Compound & Space group & System & Theory & Volume [Å³ per atom] & experimental value \\
\hline
copper(I) tetrabromoaluminate & I4̄ & - & DFT-LDA & 26 & CuAlBr4 (P-42c): volume = 29.04 Å³/atom (293 K, diffraction) \\
LiKS₂O₇ & P1̄ & - & r2SCAN meta-GGA & 13 & - \\
CdNa₂Br₄ & Cmmm & under uniaxial strain of -2.25% in the [001] direction & SevenNet-l3i5 (machine-learned potential) & 31 & - \\
Ga₂Au₂Sr & P4/nmm & - & N12 & 21 & - \\
CrV2O4 & Imma & - & r2SCAN+U & 11 & - \\
Ga₃Zn₂Ag₃ & P1̄ & - & r2SCAN meta-GGA & 17 & - \\
UNa₂TeO₇ & Imma & - & r2SCAN meta-GGA & 14 & - \\
GeSe & Imm2 & - & r2SCAN+rVV10 & 25 & GeSe (Pnma): volume = 22.57 Å³/atom (diffraction) \\
Mn₃BaO₆ & C2/m & - & r2SCAN meta-GGA & 11 & - \\
Ag₂TbGdSe₄ & Cmm2 & - & r2SCAN meta-GGA & 25 & - \\
Al₂SbAs & I4̄2d & - & HSE06+D3 & 25 & - \\
ZnAl₃Au₂Sc₃ & Cm & - & MACE-MPA-0 (machine-learned potential) & 18 & - \\